Calculated properties

[HSE06+D3(BJ)] C18H8B2N4O4 (P-1): V/N = 11.4 A^3/atom; vs experiment: volume = 11.64 Å³/atom (173 K, diffraction)
[HSE06 hybrid DFT] Ba2BiSbO5 (P21): shear modulus (VRH average) = 22.24 GPa, isotropic Young's modulus in the Voigt–Reuss–Hill (VRH) scheme = 56.96 GPa, highest Γ-point phonon frequency of the simulation cell = 661.8 cm-1, alloy formation enthalpy from the P21/c parent compounds Ba2Bi2O5 and Ba2Sb2O5 = -6.543 meV per atom, VRH Poisson's ratio = 0.281, v_L (polycrystal) = 3.264 km s⁻¹
[r2SCAN meta-GGA] AgIn2Ga9 intermetallic (P4/mmm): Ag–Ga nearest-neighbor distance = 2.78 Å, Ga–Ga nearest-neighbor distance = 2.78 Å, In–Ga nearest-neighbor distance = 3.02 Å
[r2SCAN meta-GGA] ScRh4Zn3 (R-3m): interband ε_2 at 3 eV = 14, interband ε_2 at 5 eV = 9.1
[r2SCAN meta-GGA] SrRu2Ge2 (Fddd): total solar absorptance of an opaque surface = 53 %, visible light transmittance of a 10 nm film = 31 %, hyperbolic spectral bandwidth Δ(ħω) = 0.00 eV, average interband dielectric loss factor ε″ over the 800–2500 nm band = 23
[r2SCAN+rVV10 with HSE06 band edges] mercury beryllium telluride (Hg3BeTe4) (I-42m), V_Te center (remark: further charges may be stable): (+2/0) transition level above the valence band = 0.17 eV, (+2/0) transition level below the conduction band = 0.69 eV, (0/−2) transition level above the valence band = 0.69 eV, (0/−2) transition level below the conduction band = 0.17 eV
[r2SCAN+D3(BJ)] C6H14P4O4Te2 (P-1), +1.2% biaxial strain in the (001) plane: average electron effective mass = 0.96 m0
[HSE06 hybrid DFT] calcium niobium vanadium oxide (CaNbVO6) (Cm), +1.5% shear strain between [010] and [100]: calculated VBM–CBM gap = 4.05 eV
[r2SCAN meta-GGA] Eu3WO6(BO3) (P63): magnitude of m_s(Eu) with SOC = 5.93 μB, net μ_spin (SOC) = 17.92 μB per formula unit
[r2SCAN+D4] Si2OS3 (C2): density = 2.31 g/cc, formation energy ΔE_cp relative to the most competing phases = 84 meV per atom
[r2SCAN+rVV10] barium yttrium gold selenide (BaYAuSe3) (Pnma): hull distance = 30 meV per atom, crystal binding energy relative to isolated atoms = 4.82 eV/atom, density = 6.77 g/cc, formation energy per atom including spin-orbit coupling = -1.734 eV/atom
[SG4] GaAl4N2P3 (I-4m2): shear modulus (VRH average) = 55.68 GPa, isotropic Young's modulus in the Voigt–Reuss–Hill (VRH) scheme = 144.0 GPa, elastic constant C11 = 207.1 GPa, elastic constant C12 = 70.68 GPa, elastic constant C13 = 94.53 GPa, elastic constant C33 = 129.5 GPa
[DFT-LDA] barium gadolinium sulfide (BaGdS2) (R-3m), -2.4% biaxial strain in the (0001) plane: net magnetization = 1.70 Bohr magnetons per atom
[r2SCAN with HSE06 band edges] Tb3WO6(BO3) (P63), Be on B's site: PL FWHM (300 K, electron capture, initial charge 0) = 0.77 eV
[HSE06 hybrid DFT] TlBaTiNbO6 (R3m): calculated VBM–CBM gap = 2.48 eV
[r2SCAN meta-GGA] Y5Ir2Bi intermetallic (I4/mcm): net μ_spin (SOC) = 0.42 μB per formula unit